Computed values

| formula | space group | system | theory | remark | result | expt. |
|---|---|---|---|---|---|---|
| Li₂ThN₂ | P3̄m1, trigonal | gap: HSE06, wavelength: 589, thickness: 500 | DFT-r2SCAN | - | theoretical Kane parameter E_p for the transition across the lowest direct bandgap 0.38 eV | - |
| CdSiAs2 | C222 | - | DFT-HSE06 | - | theoretical smallest direct band-gap energy E_g,dir 1.08 eV | CdSiAs2 (chalcopyrite, I-42d): band gap = 1.55 eV (at Γ) |
| LuOs2Si2 | I4/mmm | - | r²SCAN, for the best-conducting or the mean polarisation | above a zero of ε1 at 2.38 eV that is too damped to count | lowest plasmon energy for the electric field along the most conductive direction or averaged over directions 21.49 eV | - |
| KCuNiF6 | P42/mmc | - | r²SCAN+U | - | formation energy -2.23 eV/atom | - |
| TiSnO4 | Cmm2 | temperature: 300 | DFT-r2SCAN | - | τ_4ph⁻¹/τ_tot⁻¹ for heat-carrying modes (r2SCAN-BTE, T = 300 K) 12 %; r2SCAN BTE mean free path Λ_50 at 50% thermal conductivity accumulation at 300 K 29.9 nm | - |
| ordered Ta₀.₅Nb₀.₅Mo | Cmm2, orthorhombic | - | DFT-PBEsol | - | min. optical phonon freq. at Γ (imag. as negative) 97.37 cm^-1; EPC constant λ 0.336; 300 K electron mean free path 11.62 nm | - |
| MgIr₂B₂ | P4/nmm, tetragonal | - | time-dependent LDA | - | position of the main maximum of −Im(1/ε) in TD-DFT 24.7 eV | - |
| KYS₂ | R3̄m, rhombohedral | - | DFT-PBE | - | total magnetic moment per atom 0.00 μB per atom | - |
| ScRh3C | Pm-3m | - | DFT-r2SCAN | - | hyperbolic bandwidth 0.00 eV; chroma in the L*a*b* color space 7; CIELAB L* 80; redness (a*) -6; b* (yellowness/blueness) 4; solar absorptivity of a planar surface 46 % | - |
| MoF₃ | Pm3̄m, cubic | - | DFT-PBE | - | ρ 3.69 g/cm^3; cohesive energy 4.67 eV/atom | MoF3 (hexagonal, R-3c): density = 4.64 g/cm³ (298 K) |
| Sc₂AlN₃ | I4/mmm, tetragonal | - | PET-OMAD-S (machine-learned potential) | - | cell volume per atom 10.3 Å3/atom | - |
| gamma-TiAl | - | - | DFT-PBEsol | - | unit-cell edge length a 2.798 Å; c-axis lattice parameter 4.031 Å; ρ 3.939 g/cm^3; avg. NN distance r_NN 2.798 Å; Ti–neighbour distance averaged over the 12 closest atoms 2.815 Å | TiAl (tetragonal P4/mmm): a = 2.831, c = 4.067 Å (phase in multiphase Ta-doped Ti-Al alloy, XRD Rietveld refinement); TiAl (γ, L1_0, P4/mmm): density = 3.837 g/cm³ |
| Sr₂Co₂O₅ | P4/mmm, tetragonal | - | DFT-PBE | - | highest spin moment of any atom 2.193 μ_B | SrCoO2.5 (Ima2): ordered moment = 3.12 μB (for Co, give or take 0.13, the larger of two, on the octahedral site, at 10 K, by neutron diffraction, on a powder) |
| Sr₃Mn₄Hg₂P₆ | C2/m, monoclinic | - | r²SCAN+rVV10 | - | m_h* along the heaviest direction 1.59 m₀; vertical energy spacing from the valence band edge to the next band below 0.22 eV; minimum energy separation to the next conduction band for states near the CBM 0.00 eV; minimum energy spacing between the highest and second-highest valence bands near the band edge 0.05 eV; absolute CBM offset between spin channels 0.00 eV; absolute VBM offset between spin channels 0.00 eV | - |
| Sb₃AsTe₃ | R3m, rhombohedral | - | r²SCAN+rVV10 | - | ρ 6.44 g/cm^3; formation energy with respect to competing phases 27 meV per atom; cohesive energy 2.78 eV/atom; density of states at the Fermi energy 0.037 per eV per atom | - |
| RbLi₃BeO₃ | Cmcm, orthorhombic | - | DFT-PBE | - | ρ 3.14 g/cm^3; formation energy with respect to competing phases 14 meV per atom; cohesive energy 4.26 eV/atom | - |